Computed values

Within r²SCAN, NaFe10Co12Bi2 (space group Pmmm) is found to have a V/N of 13.8 A^3/atom.
Within r²SCAN, orthorhombic Mg2ZrPt (space group Cmcm) is found to have an unscreened Drude plasma energy of 3.52 eV, a lowest bare plasma energy over all polarisations of 3.27 eV, a lowest plasmon frequency of 13.41 eV, a plasmonic FOM (−Re ε/Im ε) at 633 nm of 0.21, a solar absorptance of an opaque sample of 42 % and a visible light transmission (VLT) through a 10 nm film of 32 %.
Within r2SCAN+rVV10, C11H12N4 (space group C2/c) is found to have a minimum carbon–hydrogen bond distance d_min of 1.08 angstrom and a minimum carbon–nitrogen bond distance d_min of 1.16 angstrom.
A random mixed crystal of La0.5Y0.5NbO4 (space group C2/c) was studied in r²SCAN, where its V/N equals 13.1 A^3/atom.
monoclinic Pd4Ag (space group C2/m) was studied in PBEsol (remark: doubtful: it relaxed to a cell whose proportions differ from the given one's by over 8%), where its V/N equals 14.9 A^3/atom.
Within PBEsol, trigonal Li2SnSTe2 (space group P3m1) is found to have a formation energy of -0.58 eV/atom.
Within HSE03, trigonal Pb2SiGe2C (space group P3m1) is found to have a DOS near EF (about ±0.4 eV) of 0.171 states/eV per atom, an ω_max(Γ) of the simulation cell of 591.6 cm^-1 and a mixing enthalpy with respect to P3m1 Pb2SiGe3 and P3m1 Pb2SiC3 of 84.81 meV per atom.
Within r2SCAN+U, rhombohedral Zn2BeFeSi2O8 (space group R3) is found to have a mean linear CTE at 300 K (r2SCAN+U, full QHA) of 1.8 ppm/K, an absolute ratio of negative- to positive-Grüneisen mode contributions to thermal expansion at 300 K, calculated with r²SCAN+U of 44 % and an adiabatic-to-isothermal elastic relaxation strength at 300 K calculated with r2SCAN+U of 0.46 parts per thousand.
rhombohedral Sr4N2HBr (space group R-3m) was studied in r²SCAN, where its rms thermal displacement of Sr atoms parallel to c at 298 K equals 0.092 angstrom, its rms displacement of Sr perpendicular to c at 298 K equals 0.091 angstrom, its rms thermal displacement of N atoms parallel to c at 298 K equals 0.106 angstrom, its rms displacement of N perpendicular to c at 298 K equals 0.094 angstrom, its rms thermal displacement of H atoms parallel to c at 298 K equals 0.173 angstrom and its rms displacement of H perpendicular to c at 298 K equals 0.196 angstrom.
orthorhombic C8H7F3O (space group P2_12_12_1) was studied in r2SCAN+rVV10, where its theoretical minimum direct band gap equals 4.72 eV.
Within r2SCAN+rVV10, tetragonal Ti4NbCo5 (space group P4/mmm) (at 4.5 GPa) is found to have a DOS near EF (about ±0.2 eV) of 0.582 states/eV per atom, a spin polarization P close to the Fermi level of 63.41 % and a highest spin magnetic moment among all atomic sites of 1.517 Bohr magnetons.
Within r2SCAN+rVV10, orthorhombic ordered Cs0.5Li0.5AcS2 (space group Cmcm) is found to have a sulfur 3p band centre (filled states only, valence band top at zero) of -1.08 eV.
tetragonal TiRuGa (space group I4mm) was studied in r²SCAN, where its intraband plasma frequency equals 2.44 eV, its √⟨v_F²⟩ equals 3.16 ×10⁵ m/s, its product of electrical resistivity ρ and carrier mean free path λ equals 28.0 ×10⁻¹⁶ Ω m², its lowest plasma frequency ωp equals 2.39 eV, its largest principal value of ωp equals 2.55 eV and its figure of merit ρλ along the optimal transport axis equals 26.5 ×10⁻¹⁶ Ω m².
Within r²SCAN, Zr5W (space group Cm) is found to have a minimum zirconium–tungsten bond distance d_min of 2.80 angstrom and a nearest-neighbour Zr–Zr distance of 3.04 angstrom.
Within r2SCAN+rVV10, orthorhombic C9H3Cl3O3 (space group P2_12_12_1) is found to have a theoretical bandgap of 3.40 eV.
Experiment gives AgGaTe2 (I-42d) a longitudinal speed of sound of 2.99 km/s. Experiment gives AgGaTe2 (chalcopyrite, I-42d) a Debye temperature of 212 K. Within r²SCAN, AgGaTe2 (space group P-4m2) is found to have an elastic constant C44 of 22.74 GPa, an isotropic Poisson ratio (VRH) of 0.338, a polycrystalline longitudinal sound velocity of 3.440 km/s, an isotropic aggregate VS of 1.700 km/s and a Debye temperature from elastic constants of 181.5 K.
Within r²SCAN, Ca3Ga2N4 (space group C2/m) is found to have a C11 of 197 GPa, a C12 of 49.7 GPa, a C13 of 62.8 GPa, a C22 of 216 GPa, a C23 of 54.6 GPa and a C33 of 238 GPa.
Within r2SCAN+rVV10, Tl3VSe2S2 (space group Fmm2) is found to have an electron effective mass m* of 1.90 m_0.
tetragonal Sc4SnSe3 (space group P4/nmm) was studied in r2SCAN+rVV10, where its magnetic moment per atom equals 0.00 μ_B/atom.
Within r²SCAN, hexagonal CaLaPd8B2 (space group P6/mmm) is found to have an unscreened Drude plasma energy of 3.58 eV, a lowest bare plasma energy over all polarisations of 2.56 eV, a lowest plasmon frequency of 20.65 eV, a plasmonic FOM (−Re ε/Im ε) at 633 nm of 0.11, a solar absorptance of an opaque sample of 41 % and a visible light transmission (VLT) through a 10 nm film of 23 %.
Within HSE06, a tetragonal Ta8Ru(1 1 0) slab (space group I4/mmm) (13.8 Å thick layer) is found to have a work function Φ of 4.95 eV.
Electrons as charge carriers in rhombohedral KIn3Cr2O8(OH)6 (space group R-3m) was studied in r2SCAN+SOC (remark: The electrons are so heavy that they may hop rather than move in bands, which the calculation assumes), where its Seebeck coefficient α for a doping density of 1e+18/cm³ at 600 K equals -814 μV/K, its Seebeck coefficient α for a doping density of 1e+19/cm³ at 600 K equals -615 μV/K, its Seebeck coefficient α for a doping density of 1e+20/cm³ at 600 K equals -417 μV/K and its Seebeck coefficient α for a doping density of 1e+21/cm³ at 600 K equals -217 μV/K.
Within r2SCAN+rVV10, CuPt-ordered InAlP2 (space group R3m) (at 4 GPa) is found to have a V/N of 21.8 A^3/atom.
Within r²SCAN, ScCo4B4 (space group P42/nmc) is found to have a formation energy of -0.44 eV/atom.
Within r2SCAN+rVV10, Ga2Te2Se (space group Cc) (at 600 K) is found to have a frequency at which the normalised accumulated lattice thermal conductivity for 100 nm crystallites reaches 50% of 33 cm^-1 and a frequency at which the normalised accumulated lattice thermal conductivity for 100 nm crystallites reaches 90% of 82 cm^-1.
a tetragonal InAl5(1 1 0) slab (space group P4/mmm) (6.3 Å thick layer) was studied in PBEsol, where its surface energy equals 0.86 J/m2.
Within r²SCAN, hexagonal ScV3B8 (space group P6/mmm) is found to have a PDOS(EF) of scandium 3d orbitals per eV per atom of Sc of 0.22, a PDOS(EF) of vanadium 3d orbitals per eV per atom of V of 0.90 and a PDOS(EF) of boron 2p orbitals per eV per atom of B of 0.057.
hexagonal YCo3Al2 (space group P6/mmm) was studied in r²SCAN, where its absorptive part of the interband relative permittivity at 0.5 eV equals 89, its absorptive part of the interband relative permittivity at 0.75 eV equals 67, its absorptive part of the interband relative permittivity at 1 eV equals 37, its absorptive part of the interband relative permittivity at 1.25 eV equals 26, its absorptive part of the interband relative permittivity at 1.5 eV equals 18 and its absorptive part of the interband relative permittivity at 2 eV equals 17.
a tetragonal Mg3TaPd4(1 1 0) slab (space group P4/mmm) (4.1 Å thick layer) was studied in HSE12s (remark: doubtful: it includes the strain energy of another functional's geometry), where its surface energy equals 1.44 J/m2.
The (011) surface of Ba3Al2N4 (space group Pnna) (ending in half a plane of N over half a plane of Al, half a plane of N and Ba, from the bulk band edges) was studied in r²SCAN, where its surface electron affinity equals 0.29 eV.
monoclinic AuCl3 (space group P2_1/c) (-0.5% isotropic strain within the (001) plane) was studied in r2SCAN+D3(BJ), where its energy difference ΔE with respect to the unstrained lattice equals 0.149 meV per atom and its mean in-plane normal stress in the tension-positive convention equals -0.051 GPa.
monoclinic Ba3ScAs3 (space group P2_1/c) was studied in r2SCAN+rVV10, where its energy separation ΔE to the next valence band equals 0.00 eV.